Crystal & Symmetry & Theory & Remark & Result & observed \\
\hline
calcium iron oxide CaFe11O16 & P1 & r2SCAN+U & - & maximum local moment m_max 3.95 μ_B; magnetization 0.82 T; energetic preference for ferromagnetism over the lowest-lying alternative ordering -158 meV per magnetic atom & - \\
lanthanum yttrium antimonide La3YSb2 & P-4m2 & r²SCAN & the magnetic order is undecided & maximum local moment m_max 0.13 μ_B; magnetization 0.02 T; absolute value of the spin polarization at EF 5 %; energetic preference for ferromagnetism over the lowest-lying alternative ordering 0.8 meV per magnetic atom & - \\
K3Mn10Ge2As5 & P4mm & r²SCAN & - & maximum local moment m_max 4.00 μ_B; magnetization 0.00 T; absolute value of the spin polarization at EF 0.0 %; energetic preference for ferromagnetism over the lowest-lying alternative ordering -299 meV per magnetic atom & - \\
manganese iron oxide Mn2Fe2O5 & Cmcm & r2SCAN+rVV10 & - & maximum local moment m_max 3.98 μ_B; magnetization 0.00 T; absolute value of the spin polarization at EF 100 %; energetic preference for ferromagnetism over the lowest-lying alternative ordering -133 meV per magnetic atom & - \\
strontium indium technetium oxide Sr2InTcO6 & P4/m & r²SCAN & - & maximum local moment m_max 1.02 μ_B; magnetization 0.00 T & - \\
EuZnPBr & R-3m & r2SCAN+rVV10 & the magnetic order is undecided & maximum local moment m_max 6.81 μ_B; magnetization 0.83 T; absolute value of the spin polarization at EF 91 %; energetic preference for ferromagnetism over the lowest-lying alternative ordering 0.0 meV per magnetic atom & - \\
CuRe2O8 & C2/m & r²SCAN & - & maximum local moment m_max 0.73 μ_B; magnetization 0.07 T; energetic preference for ferromagnetism over the lowest-lying alternative ordering 0.0 meV per magnetic atom & saturation moment per atom = 0.09091 μB (powder, 2 K, VSM M-H curve to 9 T) \\
intermetallic Os2MnAl & Fm-3m & r²SCAN & - & maximum local moment m_max 2.73 μ_B; magnetization 0.00 T; absolute value of the spin polarization at EF 0.0 %; energetic preference for ferromagnetism over the lowest-lying alternative ordering -42 meV per magnetic atom & - \\
potassium cobalt selenide K2CoSe2 & Ibam & r2SCAN+rVV10 & - & maximum local moment m_max 2.28 μ_B; magnetization 0.00 T; energetic preference for ferromagnetism over the lowest-lying alternative ordering -108 meV per magnetic atom & - \\
actinium hafnium nitride Ac3Hf2N6 & I4/mmm & r²SCAN & the magnetic order is undecided & maximum local moment m_max 0.23 μ_B; magnetization 0.06 T; absolute value of the spin polarization at EF 91 %; energetic preference for ferromagnetism over the lowest-lying alternative ordering 0.1 meV per magnetic atom & - \\
magnesium manganese telluride MgMn3Te4 & P-4m2 & r2SCAN+rVV10 & - & maximum local moment m_max 4.35 μ_B; magnetization 0.00 T; energetic preference for ferromagnetism over the lowest-lying alternative ordering -91 meV per magnetic atom & - \\
rock salt cobalt monohydride & - & r²SCAN & - & maximum local moment m_max 1.55 μ_B; magnetization 0.00 T; energetic preference for ferromagnetism over the lowest-lying alternative ordering -38 meV per magnetic atom & ordered moment = 1.3 μB (powder, for Co) \\